First-principles data

cubic Ru₃Al (#225), on the lattice of Cu3Al
functional: PBEsol
mean distance to the nearest neighbour: 2.497 Å
mean distance from the Ru site to its 8 nearest neighbours: 2.497 Å

tetragonal LiTlIn (#99)
functional: r2SCAN
magnetic moment: 0.00 μB per atom

trigonal ScAlSi₂ (#164)
functional: r2SCAN
density: 2.99 g/cm³
energy above competing phases: 108 meV/atom
cohesive energy: 4.60 eV/atom
states at Fermi level: 0.25 per eV per atom

MoTe2 (R-3m)
functional: r²SCAN+rVV10
density: 7.48 g/cm³
energy above competing phases: 6 meV/atom
cohesive energy: 3.97 eV/atom
experiment: MoTe2 (P63/mmc): cohesive energy = 4.05 eV per atom (heats of formation); MoTe2 (hexagonal, P63/mmc): density = 7.78 g/cm³ (powder, theoretical density from lattice constants)

tetragonal ThIrIn₅ (#123)
functional: r2SCAN
volume: 23.9 Å³ per atom

trigonal Ga₂AlPAs₂ (#156), +0.75% biaxial strain in the (11-20) plane
functional: SCAN
calculated smallest direct gap: 1.206 eV

SrMg2As2 (P-3m1), on the lattice of SrCd2As2
functional: HSE06@PBE
calculated band gap: 1.93 eV

tetragonal TlAgI₂ (#140)
functional: r²SCAN, of the electrons alone, at long wavelengths
birefringence: 0.063
refractive index: 2.480

hexagonal close-packed Ti, +0.8% biaxial strain in the (0001) plane
functional: r2SCAN
lowest optical phonon at the zone centre (negative if imaginary): 149.9 cm⁻¹

half-Heusler NbFeSb, at 6 GPa
functional: PBEsol
Poisson's ratio (Hill average): 0.304
longitudinal speed of sound in a polycrystal: 6.097 km/s
transverse speed of sound in a polycrystal: 3.236 km/s
elastic Debye temperature: 422.9 K
experiment: NbFeSb (F-43m) at ambient pressure: Debye temperature = 375 K (polycrystal, calorimetric, C/T vs T² fit below 11 K)

cubic CdS (#216)
functional: r2SCAN
bulk modulus: 61 GPa
experiment: CdS (wurtzite, P63mc): bulk modulus = 62.7 GPa

hexagonal SrHgSi (#194)
functional: PBEsol
resistivity at 300 K of a square wire 8 nm wide: 99.6 μΩ cm

orthorhombic Pd₅Ga₃ (#65)
functional: r2SCAN
formation energy: -0.62 eV per atom

tetragonal Hf₂Si₂AsSe (#129), no spin
functional: r2SCAN
density: 8.78 g/cm³
cohesive energy: 5.50 eV/atom
states at Fermi level: 0.204 per eV per atom

monoclinic Be₂MnF₆ (#5)
functional: r²SCAN+U
calculated band gap: 4.93 eV

rhombohedral TlBiS₂ (#160)
functional: r²SCAN with spin-orbit coupling
Rashba coefficient of the conduction edge in r2SCAN: 1.34 eV Å
share of the conduction edge's spins on one axis in r2SCAN: 50 %
overall share of the conduction edge's spins on one axis in r2SCAN: 50 %
valley splitting of the valence edge in r2SCAN: 0.000 meV

monoclinic Fe₁₀B₃ (#15), double counting: fixed, kelvin: 600
functional: PBEsol+DMFT at 600 K with a fixed double counting
magnetic ions' share of the states at the poorer edge of the gap by DMFT, taken as 0 if there is no gap or a wide band sets it: 0.0 %

trigonal CuCl (#147)
functional: r2SCAN
density: 4.03 g/cm³
cohesive energy: 3.17 eV/atom
experiment: CuCl (F-43m): cohesive energy = 142.7 kcal/mol; CuCl (nantokite, F-43m): density = 4.14 g/cm³ (measured specific gravity)

Li2InAlS4 (I-4)
functional: r²SCAN+rVV10
density: 2.81 g/cm³
cohesive energy: 4.04 eV/atom

KNaBr2 (P4/mmm)
functional: PBEsol
transverse speed of sound in a polycrystal: 1.785 km/s
elastic Debye temperature: 188.2 K

hexagonal NaCaBO₃ (#176)
functional: r2SCAN
remark: without LO-TO splitting
highest zone-center phonon: 1227 cm⁻¹

monoclinic NaSn₂Br₅ (#11)
functional: r²SCAN+rVV10 with independent particles and HSE06's gap, where absorption reaches 1 per μm
photon energy at which absorption reaches 1 per μm: 3.12 eV

Pd2PtTl3 (Cmmm)
functional: r2SCAN
density: 13.03 g/cm³
energy above competing phases: 0 meV/atom
cohesive energy: 3.58 eV/atom
states at Fermi level: 0.42 per eV per atom

rhombohedral RbDyO₂ (#166)
functional: PBEsol
mean linear thermal expansion at 300 K in the full quasi-harmonic approximation by PBEsol: 14.3 10⁻⁶/K
spread of the thermal expansion among the three axes at 300 K by PBEsol: 6.6 10⁻⁶/K